Calculated properties

Q: What does r²SCAN+rVV10 give for Ba8RhN2 (space group C2/m)?
A: The energy above hull is 75 meV/atom, the cohesive energy is 3.37 eV/atom, the states at Fermi level is 0.46 per eV per atom, the unenhanced Sommerfeld coefficient is 11.9 mJ/(mol K²) and the density is 3.78 g/cm³.

Task: estimate the r2SCAN meta-GGA result for the La-Y-Rh compound La2YRh (space group Cmcm, no. 63).
Answer: energy above hull 61 meV/atom, cohesive energy 4.79 eV/atom, states at Fermi level 0.98 per eV per atom, unenhanced Sommerfeld coefficient 9.24 mJ/(mol K²) and density 6.49 g/cm³

Q: What does r2SCAN meta-GGA give for LaYSbO2 (space group I4mm, no. 107)?
A: The energy above hull is 44 meV/atom, the cohesive energy is 6.20 eV/atom, the states at Fermi level is 0.15 per eV per atom, the unenhanced Sommerfeld coefficient is 1.80 mJ/(mol K²), the density is 5.95 g/cm³ and the formation energy with spin-orbit coupling is -2.947 eV/atom.

Task: estimate the r2SCAN meta-GGA result for VCoB (space group Pmma).
Answer: energy above hull 57 meV/atom, cohesive energy 5.75 eV/atom, states at Fermi level 0.41 per eV per atom, unenhanced Sommerfeld coefficient 2.88 mJ/(mol K²) and density 7.07 g/cm³

Task: estimate the r2SCAN meta-GGA result for alpha-MgSO4 (at 7.5 gigapascals).
Answer: lowest optical phonon at the zone centre (negative if imaginary) 171.8 cm⁻¹, mean linear thermal expansion coefficient at 300 K 7.811 10⁻⁶/K, mean Grüneisen parameter at 300 K 1.019, heat capacity at constant pressure at 300 K 91.74 J/(mol K) and entropy at 298.15 K 77.34 J/(mol K)
In the lab, MgSO4 (Cmcm) at ambient pressure shows a linear thermal expansion coefficient of 12.5 10⁻⁶/K (300 K, neutron powder diffraction). In the lab, MgSO4 (orthorhombic) at ambient pressure shows a standard entropy of 91.6 J/(mol K) (298 K). In the lab, MgSO4 (phase not stated) at ambient pressure shows a heat capacity of 23.06 cal/(mol K) (298 K).

Task: estimate the harmonic phonons in HSE06 (with PBEsol+U's Born charges) result for strontium calcium vanadium oxide (SrCaV4O8) (space group C2, no. 5) (element: Sr).
Answer: ratio of the lowest phonon gap's upper edge to its lower (1 if there is no gap) by HSE06 1, zero-point energy by HSE06 67.0 meV per atom, vibrational entropy at 298 K by HSE06 238 J/(mol K), harmonic heat capacity at 298 K by HSE06 269 J/(mol K), mean frequency of Sr's vibrations by HSE06 173 cm⁻¹ and mean force constant of Sr by HSE06 182 N/m

Q: What does r2SCAN meta-GGA give for cobalt copper germanide (Co2CuGe) (space group I4/mmm, no. 139)?
A: The energy above hull is 113 meV/atom, the cohesive energy is 4.25 eV/atom, the states at Fermi level is 0.67 per eV per atom, the unenhanced Sommerfeld coefficient is 6.32 mJ/(mol K²) and the density is 9.28 g/cm³.

Q: What does PBEsol+DMFT give for the Pd-Ni-Pt compound Pd4Ni4Pt (space group I4/mmm, no. 139)?
A: The electronic heat capacity coefficient γ is 106.92 mJ/(mol K²).

Q: What does r²SCAN, harmonic give for sodium lead fluoride (NaPbF3) (space group R3c, no. 161)?
A: The vibrational entropy at 298 K by r2SCAN is 161.5 J/(mol K), the highest phonon at Γ without the LO shift by r2SCAN is 335 cm⁻¹, the most imaginary phonon (negative, or 0 if there is none) by r2SCAN is 0 cm⁻¹, the lowest optical phonon at Γ (negative if imaginary) by r2SCAN is 82 cm⁻¹, the mean phonon frequency by r2SCAN is 192 cm⁻¹ and the zero-point energy by r2SCAN is 35.8 meV per atom.

Task: estimate the r2SCAN meta-GGA result for the Sr-Pt-In compound Sr2Pt2In (space group C2/c, no. 15).
Answer: energy above hull 0.0 meV/atom, cohesive energy 4.39 eV/atom, states at Fermi level 0.35 per eV per atom, unenhanced Sommerfeld coefficient 4.10 mJ/(mol K²), density 8.97 g/cm³ and formation energy with spin-orbit coupling -0.886 eV/atom

Task: estimate the r2SCAN meta-GGA result for the Ti-Pd-Cu compound TiPd5Cu4 (space group P4/mmm, no. 123).
Answer: energy above hull 65 meV/atom, cohesive energy 4.34 eV/atom, states at Fermi level 0.41 per eV per atom, unenhanced Sommerfeld coefficient 9.7 mJ/(mol K²) and density 10.12 g/cm³

Task: estimate the PBEsol+DMFT result for a 2D sheet of tantalum nickel telluride (TaNiTe2) (space group Pmna, no. 53) (thickness 1 layer).
Answer: electronic heat capacity coefficient γ 5.468 mJ/(mol K²)

Task: estimate the r²SCAN+rVV10 result for barium strontium tin arsenide (Ba2SrSn2As4) (space group C2/m, no. 12).
Answer: energy above hull 115 meV/atom, cohesive energy 3.74 eV/atom, states at Fermi level 0.12 per eV per atom, unenhanced Sommerfeld coefficient 2.61 mJ/(mol K²), density 5.42 g/cm³ and formation energy with spin-orbit coupling -0.895 eV/atom

Task: estimate the r2SCAN meta-GGA result for the Y-Rh-Pd compound Y6RhPd2 (space group Immm, no. 71).
Answer: energy above hull 63 meV/atom, cohesive energy 4.84 eV/atom, states at Fermi level 0.73 per eV per atom, unenhanced Sommerfeld coefficient 15.48 mJ/(mol K²) and density 6.24 g/cm³

Task: estimate the harmonic phonons in HSE06 (as a correction to r²SCAN's, with PBEsol+U's Born charges) result for MgFeO(BO3) (space group Pnma).
Answer: vibrational entropy at 298 K by HSE06 100.8 J/(mol K), harmonic heat capacity at 298 K by HSE06 114.8 J/(mol K), ratio of the lowest phonon gap's upper edge to its lower (1 if there is no gap) by HSE06 1.02, highest phonon at Γ without the LO shift by HSE06 1435 cm⁻¹, most imaginary phonon (negative, or 0 if there is none) by HSE06 0 cm⁻¹ and lowest optical phonon at Γ (negative if imaginary) by HSE06 97 cm⁻¹

Task: estimate the r2SCAN meta-GGA result for the Y-Pd-Cu compound YPd6Cu6 (space group Immm, no. 71).
Answer: energy above hull 2 meV/atom, cohesive energy 4.35 eV/atom, states at Fermi level 0.32 per eV per atom, unenhanced Sommerfeld coefficient 9.8 mJ/(mol K²) and density 9.96 g/cm³

Q: What does r2SCAN meta-GGA give for zirconium titanium hydride (ZrTi2H4) (space group Fd-3m, no. 227)?
A: The energy above hull is 0.0 meV/atom, the cohesive energy is 4.02 eV/atom, the states at Fermi level is 0.05 per eV per atom, the unenhanced Sommerfeld coefficient is 0.84 mJ/(mol K²) and the density is 4.73 g/cm³.

Task: estimate the r2SCAN meta-GGA result for the Gd-Ni-Ga compound Gd3Ni6Ga2 (space group Im-3m, no. 229).
Answer: energy above hull 0.0 meV/atom, cohesive energy 4.63 eV/atom, states at Fermi level 0.37 per eV per atom, unenhanced Sommerfeld coefficient 9.5 mJ/(mol K²) and density 9.13 g/cm³

Q: What does DFT (PBEsol) give for CoB (space group P63/mmc)?
A: The lowest optical phonon at the zone centre (negative if imaginary) is 280.5 cm⁻¹, the mean linear thermal expansion coefficient at 300 K is 6.516 10⁻⁶/K, the mean Grüneisen parameter at 300 K is 1.579, the heat capacity at constant pressure at 300 K is 36.24 J/(mol K) and the entropy at 298.15 K is 30.10 J/(mol K).
Experimentally, CoB (B27, Pnma) has a heat capacity of 34.6 J/(mol K) (298 K). Experimentally, CoB (Pnma) has a standard entropy of 30.6 J/(mol K) (298 K).

Task: estimate the PBEsol+DMFT result for V2AlC (space group R-3m).
Answer: electronic heat capacity coefficient γ 10.384 mJ/(mol K²)
Experimentally, V2AlC (MAX phase, P63/mmc) has a Sommerfeld coefficient of 9.08 mJ/(mol K²) (low-temperature heat capacity).

Task: estimate the r2SCAN meta-GGA result for filled skutterudite ThRu4P12.
Answer: isochoric heat capacity (50 K) 39 J/(mol K), isochoric heat capacity (100 K) 136 J/(mol K), isochoric heat capacity (200 K) 292 J/(mol K), isochoric heat capacity (298 K) 355 J/(mol K), isochoric heat capacity (600 K) 405 J/(mol K) and isochoric heat capacity (1000 K) 416 J/(mol K)

Q: What does PBEsol+DMFT give for the Ta-V-Co compound Ta2VCo3 (space group P63/mmc, no. 194)?
A: The electronic heat capacity coefficient γ is 17.568 mJ/(mol K²).

Q: What does r²SCAN+DMFT at 600 K with a fixed double counting give for vanadium boride (V8B) (space group Cmcm, no. 63) (double counting: fixed, bands: r2scan, kelvin: 600)?
A: The magnetic ions' share of the states at the poorer edge of the gap by DMFT, taken as 0 if there is no gap or a wide band sets it is 0.00 % and the electronic heat capacity coefficient by DMFT is 38.7 mJ/(mol K²).

Task: estimate the PBEsol+DMFT result for the Y-Ru-Ir compound YRuIr (space group Imma, no. 74).
Answer: electronic heat capacity coefficient γ 9.105 mJ/(mol K²)